{"formula": "NbS2 (2H, P63/mmc, Z = 2, diffraction)", "source": "lab-measured", "cell volume [Å³]": 112.8}
{"formula": "Mn3As2O8 (P21/c, Z = 2, 293 K, diffraction)", "source": "lab-measured", "cell volume [Å³]": 338.4}
{"formula": "Fe2SiO4 (gamma (spinel), Fd-3m, Z = 8, powder, 298 K, X-ray diffraction in diamond anvil cell)", "source": "lab-measured", "cell volume [Å³]": 558.5}
{"formula": "Cu5Se2Cl2O8 (P21/c, 34 atoms per cell, diffraction)", "source": "lab-measured", "cell volume [Å³]": 477.5}